CoAlCl$_6$ (space group C2, monoclinic) was studied in r²SCAN+rVV10, where its unit-cell edge length a equals 5.815 Å, its length of lattice vector b equals 10.06 Å, its lattice parameter c equals 5.997 Å, its density equals 2.976 g/cm³ and its ⟨d$_{NN}$⟩ equals 2.255 Å. ordered PbS$_{0.5}$Se$_{0.5}$ (space group C2/m, monoclinic) was studied in r2SCAN, where its unit-cell edge length a equals 14.25 Å, its length of lattice vector b equals 4.295 Å, its lattice parameter c equals 7.440 Å, its density equals 7.780 g/cm³, its ⟨d$_{NN}$⟩ equals 3.017 Å and its lattice angle β of the conventional cell equals 100.0 degrees. Within PBEsol, orthoferrite SmFeO$_3$ is found to have a unit-cell edge length a of 5.635 Å, a length of lattice vector b of 7.607 Å and a lattice parameter c of 5.314 Å. Experiment gives SmFeO3 (Pnma) a = 5.402, b = 5.591, c = 7.711 Å (orthorhombic perovskite, 300 K, Pbnm setting, powder XRD, on the paper's own axes). ErAu$_2$ (space group I4/mmm, tetragonal) was studied in r²SCAN+D4, where its unit-cell edge length a equals 3.671 Å and its lattice parameter c equals 8.911 Å. Measurements on ErAu2 (I4/mmm) find a = 3.665, c = 8.932 Å (CaC2 type). Ti$_5$In (space group Cmmm, orthorhombic) was studied in PBEsol, where its unit-cell edge length a equals 4.090 Å, its length of lattice vector b equals 12.49 Å, its lattice parameter c equals 4.049 Å, its density equals 5.688 g/cm³ and its ⟨d$_{NN}$⟩ equals 2.838 Å. Within r²SCANh, Th3P4-type zirconium(IV) nitride is found to have a unit-cell edge length a of 6.764 Å. In the lab, it shows a = 6.74 Å (cubic (c-Zr3N4)). Within PBEsol, silica (SiO$_2$) (space group P2$_1$, monoclinic) is found to have a unit-cell edge length a of 4.995 Å, a length of lattice vector b of 8.334 Å and a lattice parameter c of 5.073 Å. Within HSE06, WAlO$_4$ (space group C2/m, monoclinic) is found to have a unit-cell edge length a of 9.105 Å, a length of lattice vector b of 5.715 Å, a lattice parameter c of 4.556 Å, a density of 7.706 g/cm³, a ⟨d$_{NN}$⟩ of 1.898 Å and a lattice angle β of the conventional cell of 92.36 degrees. In experiments on it, a = 9.069, b = 5.705, c = 4.541 Å (X-ray diffraction, on the paper's own axes) and the density is 7.69 g/cm³ (single crystal).